Computed values

According to HSE06, a bismuth-on-tantalum substitution (BiTa) in a-O71.43Ta28.57 (remark: this method failed its lab check; a learned potential made the glass; often metastable) has a std. dev. of the -2/-3 charge transition level (above VBM, over sites) of 0.20 eV. According to r²SCAN+rVV10, TaSe3(001) grown on cubic CdSe(110) has a shortest interatomic distance across the interface of 2.68 Å and an interfacial dipole of 0.682 eV. At the r2SCAN level, La5Sn3As in P63/mcm, No. 193 shows a reflection dip wavelength λ_dip of 700 nm and a reflectance R(λ_dip) of 42 %. At the r²SCAN+U level, MgMnP4O12 in C2/c, No. 15 shows a r.m.s. amplitude of vibration of phosphorus parallel to the a axis at 298 K of 0.078 Å, an RMS atomic displacement (P, b axis, 298 K) of 0.074 Å, an rms thermal displacement of P atoms parallel to c at 298 K of 0.082 Å, a r.m.s. amplitude of vibration of oxygen parallel to the a axis at 298 K of 0.102 Å, an RMS atomic displacement (O, b axis, 298 K) of 0.107 Å and an rms thermal displacement of O atoms parallel to c at 298 K of 0.105 Å. According to r2SCAN, Ru4Ir5 in I4/mmm has a bulk modulus B_0 of 363 GPa. According to HSE06, LiCeOTe in P4/nmm has a calculated electronic band gap of 2.81 eV. At the r²SCAN+rVV10+SOC level, a neutral Ti-on-W antisite (site 1 of 3) in Hf3Ti2W3C4 in P3m1 (48-atom cell) shows a density of electronic states g(E) within roughly 0.4 eV on either side of the Fermi level of 0.672 states/eV per atom. At the r2SCAN level, AlTaO4 in C2/m, No. 12 shows a density-of-states mass of conduction electrons of 2.7 m_0, a CB effective density of states at 300 K of 1.1e+20 cm⁻³, an energy distance from the lowest conduction band to the next of 0.36 eV, a m_h* of 3.7 m_0, a m*_DOS,h of 5.5 m_0 and an effective density of states at the valence band edge at 300 K of 3.3e+20 cm⁻³. In experiments on GaTe (P63/mmc), the smallest direct gap is 1.45 eV (film, optical transmission). At the HSE06+D3(BJ) level, h-GaTe (under 4 GPa pressure) shows a calculated electronic band gap of 0.44 eV. At the r2SCAN level, PON in I212121 shows a ρ of 2.71 g/cc, an energy relative to competing phases of -56 meV/atom and an atomisation energy per atom of 4.96 eV per atom. According to HSE06, CmOI in P4/nmm, No. 129 has a calculated electronic band gap of 4.43 eV. According to r2SCAN, LaN in Pmmn, No. 59 has an electric field gradient (EFG) V_zz at lanthanum nuclei of 0.98 ×10²¹ V/m², a η_Q(La) of 0.12, a La NQCC (absolute value) of 4.90 MHz, a La NQR frequency ν_NQR (highest line) of 1.05 MHz, an electric field gradient (EFG) V_zz at nitrogen nuclei of 0.23 ×10²¹ V/m² and a η_Q(N) of 0.33. According to r2SCAN, BaLaMgNbO6 in F-43m, No. 216 has an isotropic average of the electronic dielectric tensor of 4.66. At the r2SCAN level, HfZr3Ni2Ge2Si2 in Cm, No. 8 (under 10 GPa pressure) shows a maximum first-shell Zr–neighbour separation r_max of 3.374 Å and a relative volume change of -5.399 %. According to r2SCAN, NbRh3In2 in P4/mmm, No. 123 has a modulus of elasticity in shear of 74.6 GPa, a Young modulus of 198 GPa, a lateral contraction ratio ν of 0.32, a ρ of 10.8 g/cc, a bulk modulus B of 187 GPa and a universal anisotropy factor A_U of 0.33. At the r2SCAN level, Na3Ga(PO4)2 in P-1, No. 2 shows an energy above the convex hull of 0.0 meV/atom, an atomisation energy per atom of 4.93 eV per atom and a ρ of 3.22 g/cc. At the r²SCAN+rVV10 level, Sr(111)/YSi(111) shows an ideal work of separation (W_sep) of 1.21 J m-2, an interfacial work of adhesion (bounded above by 2γ of the metal) of 0.86 J m-2, a θ_c of 0 degrees and an interfacial spacing d of 2.54 Å. In experiments on TiTe2 (P-3m1), the volume is 26.76 Å³/atom (diffraction). At the r²SCAN+rVV10 level, CdI2-type TiTe2 shows an atomic volume of 27.4 Å³ per atom. According to r2SCAN, MgCdS2 in R3m, No. 160 has a vibrational Helmholtz energy A_vib at 50 K of 38 meV/atom, a vibrational Helmholtz energy A_vib at 100 K of 35 meV/atom, a vibrational Helmholtz energy A_vib at 200 K of 17 meV/atom, a vibrational Helmholtz energy A_vib at 298 K of -10 meV/atom, a vibrational Helmholtz energy A_vib at 600 K of -134 meV/atom and a vibrational Helmholtz energy A_vib at 1000 K of -358 meV/atom. According to PBEsol, Nb2VRh in P4/mmm has a θ_D from the mean sound velocity of 316.3 K. According to r²SCAN+rVV10, a (100)-oriented surface of antiperovskite Ba3SnO in Pm-3m, No. 221 (terminated by a half layer of Ba2O, with BaSn beneath) has a surface formation energy of 0.74 J m-2. According to r²SCAN + spin-orbit coupling, BiZnInS4 in Imma, No. 74 (remark: The undoped crystal's own electrons and holes change the coefficient by 10 μV/K or more up to 10¹⁹ per cm³ at 900 K, and the second set's often at heavier doping and lower temperature too. Those values hang on the gap, and on giving electrons and holes the same relaxation time. r2SCAN usually makes a gap too narrow. HSE06 gives these bands a gap of 1.20 eV) has an intrinsic electrical conductivity in the a direction divided by the relaxation time at 600 K of 0.0047 ×10¹⁸ per Ω m s, an intrinsic electrical conductivity in the a direction divided by the relaxation time at 900 K of 0.11 ×10¹⁸ per Ω m s, a b-axis electrical conductivity per relaxation time σ/τ of the undoped material at 600 K of 0.0038 ×10¹⁸ per Ω m s, a b-axis electrical conductivity per relaxation time σ/τ of the undoped material at 900 K of 0.089 ×10¹⁸ per Ω m s, a σ_cc/τ at zero doping and T = 600 K of 0.0028 ×10¹⁸ per Ω m s and a σ_cc/τ at zero doping and T = 900 K of 0.069 ×10¹⁸ per Ω m s. According to r²SCAN+rVV10 with HSE06 band edges, N on S's site in WMoS4 in Cmm2 (site 4e at 0 0.38 0.83, in the growth that favours it most) has a defect formation energy of the 0 charge state for E_F at the valence band edge of 1.65 eV and a defect formation energy of the -1 charge state for E_F at the valence band edge of 1.75 eV. As measured, GaS (P63/mmc) at ambient pressure has a band gap of 2.5 eV. According to HSE06+D3, β-GaS in P63/mmc, No. 194 (under 2 GPa pressure) has a calculated electronic band gap of 2.23 eV.